DFT results

Calculations on cubic CoSe2 with RPBE yield a Co spin magnetic moment m_s of 0.92 μB. Calculations on Co2MnSn (Fm-3m) with optB88-vdW yield a Co spin magnetic moment m_s of 0.98 μB and a Mn spin magnetic moment m_s of 3.15 μB. In experiments on Co2MnSn (Fm-3m), the ordered moment is 0.75 μB (L2_1, for Co) and the ordered moment is 3.6 μB (L2_1, for Mn). With revTPSS, we obtain for CoPt3 (Pm-3m) a Co spin magnetic moment m_s of 2.09 μB and a Pt spin magnetic moment m_s of 0.27 μB. In the lab, it shows an ordered moment of 1.64 μB (for Co, polarized neutron diffraction) and an ordered moment of 0.26 μB (for Pt, polarized neutron diffraction). With PBE0, we obtain for Heusler Co2TiSn (Fm-3m) a Co spin magnetic moment m_s of 1.54 μB and a Ti spin magnetic moment m_s of 0.59 μB. When it is measured, the ordered moment is 1.03 μB (for Co, Moment per Co). Calculations on CoB (Pnma) with revPBE yield a Co spin magnetic moment m_s of 0.00 μB.